Within a Pourbaix diagram (r2SCAN, with tabulated energies of ions and oxides), tetragonal PTO [#99] is found to have a largest share of its atoms other than O and H that dissolve or leave as gas at pH 1 from −0.7 to 0.7 V of 100 %, a volume of the solids with oxygen that it turns into where it is least stable at pH 1 from −0.7 to 0.7 V, over its own of 0.0 and a largest driving force to decompose in water at pH 1 from −0.7 to 0.7 V of 0.47 eV per atom.